* LaAg8Te6 (R-3, no. 148): r²SCAN+rVV10 E_form -0.35 eV atom⁻¹
* Cu3Au-type Ni3Sn: r²SCAN+rVV10 volume 12.4 A^3/atom [experimental value: volume = 13.03 Å³/atom (diffraction)]
* Sc3CP(110) slab (Cmcm, no. 63), film thickness 10.0 Å: r²SCAN+D3(BJ) computed band-gap energy 0.00 eV
* RbCdZrF7 (Cmcm, no. 63): DFT-r2SCAN n(Rb 4p) per atom summed over filled states 6.0, occupied Rb 4p band centre relative to the VBM -6.98 eV, n(Cd 4d) per atom summed over filled states 9.9, occupied Cd 4d band centre relative to the VBM -4.53 eV, n(Zr 4d) per atom summed over filled states 1.5, occupied Zr 4d band centre relative to the VBM -2.88 eV